DFT results

Experiment gives CaO (Fm-3m) a C44 of 80.6 GPa (298 K, quoted from Dragoo and Spain).
Task: estimate the RPBE result for CaO (calcium oxide).
Answer: elastic stiffness c33 175 GPa, elastic stiffness c44 73.6 GPa and elastic stiffness c66 73.6 GPa

In the lab, Al on SiC shows a work of adhesion of 1.45 J/m² (1373 K, liquid metal).
Q: What does r2SCAN+rVV10 give for Al(001) on SiC(10−10) (4H structure) (remark: this method failed its lab check)?
A: The interfacial cleavage energy is 2.90 J m⁻², the work of adhesion (capped at twice the metal surface energy) is 2.39 J m⁻² and the Young–Dupré contact angle is 0 deg.

Task: estimate the r2SCAN+rVV10 result for C20H16Cl2O4 (P-1).
Answer: computed lowest direct bandgap 2.38 eV

Task: estimate the r2SCAN+rVV10 result for TiAl(101) on hexagonal MoTe2(0001).
Answer: shortest film–substrate distance 2.77 Å and interface dipole barrier 0.20 eV

Q: What does DFT-r2SCAN give for RhPu2N2 (I4/mmm)?
A: The magnetization M is 0.00 μB per atom.

Task: estimate the DFT-r2SCAN result for neutral antisite Sc on the Pd sublattice (Sc_Pd) (next to 3 Al, 6 Pd and 5 Sc) in Sc2Pd3Al (P-3m1) (48-atom cell).
Answer: density of states N(E) averaged over approximately E_F ± 0.4 eV 0.565 states/eV per atom

Q: What does DFT-r2SCAN give for Ba2EuNbO6 (C2/c) (at 300 K)?
A: The median mean free path of heat-carrying phonons is 2.3 nm, the median group velocity of heat-carrying phonons is 2.1 km s⁻¹ and the median relaxation time of heat-carrying phonons is 1.4 ps.

Q: What does DFT-r2SCAN give for a (11-20)-oriented Ir3Co surface (R-3m) (8.0 Å film) (remark: doubtful)?
A: The surface formation energy is 2.94 J m⁻².